Simulation summary

formula  symmetry  system  functional  remark  result  experiment
bcc lithium  -  -  WC  -  resistivity times mean free path, ρλ (mean over directions) 9.373 10⁻¹⁶ Ω m²  -
monoclinic Rb3Li2Zn2Te7  C2/m  -  r²SCAN+rVV10  -  net moment 0.00 μB per atom  -
tetragonal NiMn4S5  I4/m  -  HSE  -  theoretical band gap 2.21 eV  -
rock-salt barium telluride  Fm-3m  under uniaxial strain of -1.5% in the [110] direction  rSCAN  doubtful  mean electron mass 0.37 electron masses  -
cubic Ra2TaMoO6  Fm-3m  -  r²SCAN  -  density 9.60 g/cm³; energy above competing phases 1 meV/atom; cohesive energy 6.24 eV/atom  -
tetragonal CsHgCl  P4/nmm  -  HSE  -  theoretical least direct gap 4.35 eV; density 3.59 g/cm³  -
PbSO3  P21/m  -  HSE  -  theoretical band gap 4.36 eV  -
monoclinic Mg4AsPN6  Cm  -  r²SCAN  -  volume 11.4 Å³ per atom  -
trigonal Fe2IrH  P-3m1  double counting: fixed, kelvin: 600  PBEsol+DMFT at 600 K with a fixed double counting  -  magnetic ions' share of the states at the poorer edge of the gap by DMFT, taken as 0 if there is no gap or a wide band sets it 0.0 %  -
hexagonal CsLuHg4  P6/mmm  -  r²SCAN  -  volume 31.0 Å³ per atom  -
tetragonal ordered Mg0.5Cd0.5Te  I-42d  uniaxial [001] strain of +3%, laterally clamped  GGA-PBEsol  -  static permittivity 9.9  -
cubic Pd2AuBi  Fm-3m  -  r²SCAN, from the optical spectrum  -  plasma energy of the free electrons 6.18 eV  -
Sr2MgMoO6  I4/m  -  GGA-PBE  -  static permittivity 26.7  -
rock-salt rubidium iodide  -  under an applied pressure of 1 GPa  GGA-PBE  -  hole mass (harmonic mean over directions) 0.977 m_e  -
BeZnSe2  P-4m2  -  PET-OMAD-S (machine-learned potential)  -  volume 19.5 Å³ per atom  -
monoclinic Na2CoTiO4  P2/c  element: Na  r²SCAN  -  mean binding energy of the Na 3.01 eV per atom; mean voltage for removing all the Na 3.01 V; swelling with the Na, against the emptied crystal 28.9 %; energy above rivals with all the Na removed 187 meV per atom; specific energy as a cathode for Na 744 Wh/kg  -
orthorhombic Hg2GeO4  Fddd  temperature: 300  Boltzmann equation in PET-MAD, on a structure that the potential relaxed and DFT didn't  -  share of the heat-carrying phonons' scattering that is by four-phonon collisions at 300 K by the Boltzmann equation in a learned potential 12 %; free path beyond which half of the heat is carried at 300 K by the Boltzmann equation in a learned potential 14.8 nm  -
tetragonal WMo2  I4/mmm  -  GGA-PBEsol  -  volume 15.5 Å³ per atom  -
monoclinic Cd2MnOsO6  P21/m  -  r²SCAN  -  volume 11.2 Å³ per atom  -
orthorhombic iodine monochloride (ICl)  Pnma  -  r²SCAN+D4  -  field gradient Vzz at Cl 33.03 10²¹ V/m²; asymmetry η of the gradient at Cl 0.11; quadrupole resonance frequency of ³⁵Cl 32.68 MHz; quadrupole coupling of ³⁵Cl 65.24 MHz  -
orthorhombic NaMoO3  Pnma  -  r²SCAN, from the Fermi surface  -  mean plasma frequency 5.18 eV  -
hexagonal InGaO3  P63/mmc  -  GGA-PBE  -  static permittivity 13.3  -
tetragonal LiCo3Rh4  I4/mmm  -  r²SCAN  -  largest atomic moment 2.39 μB; magnetisation 1.25 T; size of the spin polarisation at Fermi level 72 %; lead of parallel spins over the best other order 258 meV per magnetic atom  -
monoclinic Na3In(PO4)2  C2/m  -  r²SCAN  -  density 3.74 g/cm³; energy above competing phases -14 meV/atom; cohesive energy 4.89 eV/atom  -
tetragonal ordered PbSn0.5Ge0.5  P-4m2  -  DFT-LDA  -  elastic constant C13 33.73 GPa; elastic constant C33 56.69 GPa; elastic constant C44 22.05 GPa; Poisson's ratio (Hill average) 0.320; longitudinal speed of sound in a polycrystal 2.963 km/s; transverse speed of sound in a polycrystal 1.525 km/s  -
rock-salt ZnO  Fm-3m  -  WC  -  volume 9.7 Å³ per atom  ZnO (P63mc): volume = 11.80 Å³/atom (diffraction)
rhombohedral magnesium metasilicate (MgSiO3)  R-3c  -  PET-MAD-S 1.6 (machine-learned potential)  without LO-TO splitting  top optical phonon 1078 cm⁻¹  MgSiO3 (R-3): highest zone-centre phonon = 802 cm⁻¹ (powder, 293 K, Raman spectroscopy)
tetragonal KBe2PS  I4mm  -  r²SCAN  -  theoretical band gap 2.49 eV  -
triclinic sodium pentafluoroantimonate(III) (Na2SbF5)  P1  -  r²SCAN  -  volume 15.1 Å³ per atom  -
tetragonal Al5In2GaAs8  I-4m2  -  r²SCAN+D3(BJ)-ATM  -  energy of formation -0.52 eV per atom  -
orthorhombic KTh2Te6  Amm2  -  r²SCAN+rVV10  -  energy of formation -1.28 eV per atom  -
fluorite-type mercuric fluoride  -  under an applied pressure of 3 GPa  GGA-PBEsol  -  hole mass (harmonic mean over directions) 2.324 m_e  -